Calculated properties

| compound | space group | method | volume [Å³/atom] | experiment |
|---|---|---|---|---|
| tetragonal WSi<sub>2</sub> | - | r2SCAN | 13 | volume = 13.48 Å³/atom (diffraction) |
| Zr<sub>2</sub>V<sub>3</sub>Ru | P6<sub>3</sub>/mmc, no. 194 | r2SCAN | 16 | - |
| AgAl<sub>2</sub>AsSe<sub>2</sub> | I-4m2, no. 119 | vdW-DF-C09 | 24 | - |
| Cr<sub>2</sub>TiNb<sub>10</sub>VO<sub>8</sub> | P4/mmm, no. 123 | r2SCAN | 13 | - |